Calculated properties

PbI2, two-dimensional crystal, bilayer, 0° twist, I atop I | MACE-MPA-0+D3(BJ) (machine-learned potential) | bilayer E_bind per unit area 0.116 J/m^2
tetragonal AlB2N3 in I-4m2, #119, +1% (100) biaxial strain, out-of-plane dimension fixed | PBEsol+D3(BJ) | CBM effective mass 0.43 m₀
tetragonal Mn2Fe2N in P4/mmm, #123, (101) surface plane | r²SCAN | surface energy σ 2.21 J/m^2
triclinic Ca2O3(BrO3)3 in P1, #1 | PBEsol | maximum local moment m_max 0.28 μ_B
SrGaGe in P3m1 | PBEsol | net magnetization 0.00 μB/atom
hexagonal LiCu2 in P6/mmm, #191 | PET-OMat-S (machine-learned potential) | VRH shear modulus G 17.80 GPa | Hill-averaged Young's modulus 49.82 GPa | C11 141.8 GPa | C12 82.65 GPa | C13 26.14 GPa | C33 186.5 GPa
orthorhombic Np2MoO7 in Cmcm, #63 | r²SCAN | volumetric mass density 7.30 g cm⁻³ | decomposition energy (negative if stable) 67 meV atom⁻¹ | E_coh 6.40 eV per atom
tetragonal Tl2LuYTe4 in I-42m, #121 | r2SCAN+rVV10 | volumetric mass density 7.15 g cm⁻³ | decomposition energy (negative if stable) 219 meV atom⁻¹ | E_coh 3.94 eV per atom
monoclinic CaLa2SnO6 in P2_1/c, #14 | r²SCAN | volumetric mass density 6.17 g cm⁻³ | decomposition energy (negative if stable) -9 meV atom⁻¹ | E_coh 6.15 eV per atom
Al3PN2 in I-4m2 | PBEsol | ΔH_f -0.96 eV per atom
orthorhombic WB in Pnma, #62, compare: structure | PBEsol | DFT energy gap at the PBEsol level 0.00 eV; vs measured: WB (Cmcm): band gap 0 eV (a metal, no gap)
monoclinic Fe2O3 in Cc, #9 | r2SCAN+U | saturation magnetization 0.00 T | energy by which FM order is favored over the best competing order -217 meV per magnetic atom; vs measured: Fe2O3 (maghemite): saturation magnetisation 0.54 T